## W2MoS9 [Cmmm]
WC results
formation energy: -0.2 eV per atom

## ordered CdTe0.25S0.75 [P-43m]
DFT-PBEsol results
shear modulus (Hill average): 16.26 GPa
Young's modulus (Hill average): 44.44 GPa
highest zone-centre vibration of the computed cell: 264.6 cm⁻¹
energy of mixing from CdTe and CdS in the F-43m structure: 30.13 meV/atom
Poisson's ratio (Hill average): 0.366
longitudinal speed of sound in a polycrystal: 3.858 km/s

## rock-salt cadmium(II) telluride [Fm-3m]
DFT-r2SCAN results
density of states within about 0.2 eV of the Fermi level: 0.420 states/eV per atom
mean Fermi velocity: 5.010 10⁵ m/s
energy relative to the zinc blende structure: 171.8 meV/atom

## CsAgPb3 [I4mm]
DFT-r2SCAN results
volume: 34 Å³ per atom

## Th3CTe [Cmcm]
DFT-r2SCAN results
share of sunlight that a flat surface absorbs: 44 %
plasmonic quality −ε1/ε2 at 633 nm: 0.22
reflectance at 633 nm: 53 %
share of daylight that a film 10 nm thick passes: 34 %

## PbZnF6 [R-3]
r2SCAN+U results
volume: 14 Å³ per atom
experimental value: volume = 13.86 Å³/atom (diffraction)

## PdTlPb [F-43m], wavelength: 633, thickness: 10
DFT-PBEsol results
least plasma energy over polarisations: 7.21 eV
reflectance at 633 nm: 81 %
plasmonic quality −ε1/ε2 at 633 nm: 1.64
lightness L*: 91
redness a*: -2
yellowness b*: 9

## KBaCo2O4 [I-4]
DFT-HSE06 results
net magnetic moment: 0.1 μB per atom

## NiPtAl2 [P4/mmm]
DFT (LDA) results
density of states within about 0.4 eV of the Fermi level: 0.414 states/eV per atom

## ordered Sc0.5In0.5N [P-4m2], (001) biaxial strain, ε = +1%
DFT-PBEsol results
transverse speed of sound in a polycrystal: 2.901 km/s
elastic Debye temperature: 395.6 K

## Ni2MnTeO6 [R3]
DFT-r2SCAN results
largest atomic moment: 4.09 μB
magnetisation: 0.00 T
lead of parallel spins over the best other order: -36 meV per magnetic atom

## In2NP [P3m1]
DFT-PBEsol results
density: 5.662 g/cm³
mean distance to the nearest neighbour: 2.266 Å
lattice constant a: 3.818 Å
lattice constant c: 6.378 Å
mean distance from the In site to its first shell of neighbours: 2.250 Å

## Cu2PBr [P-6m2], P = 6 GPa
r2SCAN+rVV10 results
calculated band gap: 0.0 eV

## γ-ZrH [P42/mmc], +1.5% shear strain between [001] and [100]
DFT-PBE results
calculated band gap: 0.0 eV

## MgMn2TiO6 [R3]
r2SCAN+U results
density: 4.48 g/cm³

## ScPd5Be2 [I4/mmm]
linear response in PBEsol results
electron-phonon coupling λ: 0.19